Li (Fm-3m) was studied in LDA, where its electronic DOS in a window of about ±0.2 eV centered on the Fermi energy equals 0.497 states/eV per atom, its average Fermi velocity equals 7.779 10⁵ m/s, its intraband plasma frequency ωp (isotropic average) equals 6.682 eV and its bulk resistivity × MFP, directional mean equals 9.130 10⁻¹⁶ Ω m². As measured, Li (Im-3m) has a plasma energy of 6.4 eV (Drude fit to optical data).

Within LDA, tetragonal HfH2 (biaxially strained by +1.6% in the (001) plane, cell otherwise fixed) is found to have an electronic DOS in a window of about ±0.2 eV centered on the Fermi energy of 0.159 states/eV per atom, an average Fermi velocity of 5.231 10⁵ m/s, an intraband plasma frequency ωp (isotropic average) of 4.042 eV, an ab-plane unscreened plasma frequency of 3.999 eV, a Drude plasma frequency for light polarized along c of 4.125 eV and a bulk resistivity × MFP, directional mean of 19.05 10⁻¹⁶ Ω m².

cubic AgW3 (Pm-3m) was studied in PW91, where its electronic DOS in a window of about ±0.2 eV centered on the Fermi energy equals 0.541 states/eV per atom and its average Fermi velocity equals 6.433 10⁵ m/s.

cubic SnAg2Y (Fm-3m) was studied in optB88-vdW, where its electronic DOS in a window of about ±0.2 eV centered on the Fermi energy equals 0.352 states/eV per atom and its average Fermi velocity equals 8.347 10⁵ m/s.

trigonal MoTiTaP3 (P3m1) was studied in PBE, where its electronic DOS in a window of about ±0.2 eV centered on the Fermi energy equals 0.408 states/eV per atom.

trigonal InAg (P3m1) was studied in PW91 (remark: doubtful), where its electronic DOS in a window of about ±0.2 eV centered on the Fermi energy equals 0.322 states/eV per atom and its average Fermi velocity equals 10.22 10⁵ m/s.

An ultrathin sheet of TiSSe was studied in LDA, where its electronic DOS in a window of about ±0.2 eV centered on the Fermi energy equals 0.276 states/eV per atom.

Hf2TaC2N (P3m1) was studied in PBEsol, where its electronic DOS in a window of about ±0.2 eV centered on the Fermi energy equals 0.270 states/eV per atom, its Voigt–Reuss–Hill shear modulus equals 193.0 GPa, its E_VRH equals 471.8 GPa, its elastic constant C11 equals 529.4 GPa, its elastic constant C12 equals 149.1 GPa and its elastic constant C13 equals 171.6 GPa.

the hexagonal CuTiSb (10-10) surface (P63/mmc) (7.8 Å thick film) was studied in PBEsol, where its electronic DOS in a window of about ±0.2 eV centered on the Fermi energy equals 0.863 states/eV per atom.

Within WC, body-centered cubic Mo is found to have an electronic DOS in a window of about ±0.2 eV centered on the Fermi energy of 0.626 states/eV per atom, an average Fermi velocity of 7.920 10⁵ m/s, an intraband plasma frequency ωp (isotropic average) of 8.745 eV and a bulk resistivity × MFP, directional mean of 5.943 10⁻¹⁶ Ω m². When it is measured, the plasma energy is 5.78 eV (from infrared Drude fit, optical). When Mo (Im-3m) is measured, the product of resistivity and mean free path is 6.2 10⁻¹⁶ Ω m² (film, 295 K, by Fuchs' model, Fuchs-Sondheimer fit of resistivity against thickness).

orthorhombic AgMo (Pmma) (constrained to the MoIr lattice) was studied in PW91, where its electronic DOS in a window of about ±0.2 eV centered on the Fermi energy equals 0.712 states/eV per atom and its average Fermi velocity equals 4.505 10⁵ m/s.

Within WC, Hf2CSn (P63/mmc) (on the lattice of Nb2CSn) is found to have an electronic DOS in a window of about ±0.2 eV centered on the Fermi energy of 0.319 states/eV per atom.

cubic GaLiGe (F-43m) (constrained to the LiAlGe lattice) was studied in LDA, where its electronic DOS in a window of about ±0.2 eV centered on the Fermi energy equals 0.032 states/eV per atom.

hexagonal Cu2TaHf (P-6m2) was studied in WC, where its electronic DOS in a window of about ±0.2 eV centered on the Fermi energy equals 0.815 states/eV per atom and its average Fermi velocity equals 2.948 10⁵ m/s.

Within PBE, CsCl-type LaHg (Pm-3m) is found to have an electronic DOS in a window of about ±0.2 eV centered on the Fermi energy of 1.452 states/eV per atom and an average Fermi velocity of 3.171 10⁵ m/s.

fluorite-type CoSi2 (uniaxially strained by -3% along [001]) was studied in PBEsol, where its electronic DOS in a window of about ±0.2 eV centered on the Fermi energy equals 0.339 states/eV per atom, its average Fermi velocity equals 7.442 10⁵ m/s, its intraband plasma frequency ωp (isotropic average) equals 6.491 eV, its ab-plane unscreened plasma frequency equals 6.594 eV, its Drude plasma frequency for light polarized along c equals 6.280 eV and its bulk resistivity × MFP, directional mean equals 9.136 10⁻¹⁶ Ω m². In the lab, unstrained CoSi2 (Fm-3m) shows a plasma energy of 5.8 eV (optical).

Within PBE, L12 Pt3Sc (Pm-3m) is found to have an electronic DOS in a window of about ±0.2 eV centered on the Fermi energy of 0.671 states/eV per atom and an average Fermi velocity of 3.932 10⁵ m/s.

NaCl-type HfC (uniaxially strained by -3% along [001]) was studied in PBE, where its electronic DOS in a window of about ±0.2 eV centered on the Fermi energy equals 0.137 states/eV per atom, its intraband plasma frequency ωp (isotropic average) equals 3.542 eV, its ab-plane unscreened plasma frequency equals 3.539 eV, its Drude plasma frequency for light polarized along c equals 3.550 eV, its bulk resistivity × MFP, directional mean equals 28.25 10⁻¹⁶ Ω m² and its basal-plane ρλ equals 28.36 10⁻¹⁶ Ω m².

Within WC, B2 ZrRu (Pm-3m) (+3% biaxial strain in the (001) plane, other dimensions held) is found to have an electronic DOS in a window of about ±0.2 eV centered on the Fermi energy of 0.326 states/eV per atom, an energy difference ΔE with respect to the unstrained lattice of 42.38 meV per atom and a half-trace of the in-plane stress tensor (compression negative) of 12.31 GPa.

cubic Zn2Au (Fm-3m) was studied in PBE, where its electronic DOS in a window of about ±0.2 eV centered on the Fermi energy equals 0.376 states/eV per atom and its average Fermi velocity equals 10.98 10⁵ m/s.

B2 VRu (Pm-3m) was studied in PBEsol, where its electronic DOS in a window of about ±0.2 eV centered on the Fermi energy equals 1.530 states/eV per atom, its average Fermi velocity equals 3.141 10⁵ m/s, its intraband plasma frequency ωp (isotropic average) equals 6.037 eV and its bulk resistivity × MFP, directional mean equals 5.059 10⁻¹⁶ Ω m².

Within r2SCAN, cubic LaB6 (Pm-3m) (under biaxial strain of -2.4% in the (001) plane) is found to have an electronic DOS in a window of about ±0.2 eV centered on the Fermi energy of 0.118 states/eV per atom, an energy difference ΔE with respect to the unstrained lattice of 19.89 meV per atom and a half-trace of the in-plane stress tensor (compression negative) of -13.71 GPa.

Within r2SCAN, AlB2-type YB2 (at 4 GPa) is found to have an electronic DOS in a window of about ±0.2 eV centered on the Fermi energy of 0.282 states/eV per atom and an average Fermi velocity of 6.556 10⁵ m/s.

InAlNSb (P3m1) was studied in PBEsol (remark: doubtful), where its electronic DOS in a window of about ±0.2 eV centered on the Fermi energy equals 0.200 states/eV per atom and its average Fermi velocity equals 5.103 10⁵ m/s.

Within r2SCAN, rhombohedral Y2C (R-3m) (under biaxial strain of +1.5% in the (0001) plane) is found to have an electronic DOS in a window of about ±0.2 eV centered on the Fermi energy of 0.788 states/eV per atom, an average Fermi velocity of 2.140 10⁵ m/s, a Drude plasma frequency for light polarized along c of 1.215 eV, a bulk resistivity × MFP, directional mean of 24.25 10⁻¹⁶ Ω m², a basal-plane ρλ of 18.60 10⁻¹⁶ Ω m² and a c-axis resistivity–mean free path product of 61.83 10⁻¹⁶ Ω m².

Within PBEsol, Cu (Fm-3m) (at 3 GPa) is found to have an electronic DOS in a window of about ±0.2 eV centered on the Fermi energy of 0.293 states/eV per atom, an average Fermi velocity of 11.01 10⁵ m/s, a Voigt–Reuss–Hill shear modulus of 62.50 GPa, an E_VRH of 168.0 GPa, an elastic constant C11 of 221.7 GPa and an elastic constant C12 of 158.5 GPa. In experiments on Cu (Fm-3m), the shear modulus is 48.3 GPa (293 K, isotropic aggregate). In experiments on Cu (Fm-3m) at ambient pressure, the C11 is 168.4 GPa (single crystal, 300 K). In experiments on Cu (fcc, Fm-3m) at ambient pressure, the Young's modulus is 125 GPa and the C12 is 121 GPa (single crystal, 298 K).

niccolite (NiAs) was studied in WC, where its electronic DOS in a window of about ±0.2 eV centered on the Fermi energy equals 0.568 states/eV per atom.

The (11-20) surface of CSi3 (R3m) (6.7 Å film) was studied in PBEsol, where its electronic DOS in a window of about ±0.2 eV centered on the Fermi energy equals 0.332 states/eV per atom.

tetragonal Co2RhTa (P4/mmm) was studied in r2SCAN, where its electronic DOS in a window of about ±0.2 eV centered on the Fermi energy equals 0.638 states/eV per atom and its average Fermi velocity equals 3.547 10⁵ m/s.

Within PW91, C15 ZrZn2 (Fd-3m) is found to have an electronic DOS in a window of about ±0.2 eV centered on the Fermi energy of 1.277 states/eV per atom.

AlB2-type ScB2 (P6/mmm) was studied in optB88-vdW, where its electronic DOS in a window of about ±0.2 eV centered on the Fermi energy equals 0.303 states/eV per atom and its average Fermi velocity equals 5.863 10⁵ m/s.

Within r2SCAN, omega-phase Hf is found to have an electronic DOS in a window of about ±0.2 eV centered on the Fermi energy of 0.701 states/eV per atom, an average Fermi velocity of 3.439 10⁵ m/s, a Voigt–Reuss–Hill shear modulus of 69.58 GPa, an E_VRH of 172.9 GPa, an elastic constant C11 of 208.6 GPa and an elastic constant C12 of 74.24 GPa. Measurements on Hf (hcp, P63/mmc) find a shear modulus of 55.8 GPa and a Young's modulus of 138 GPa.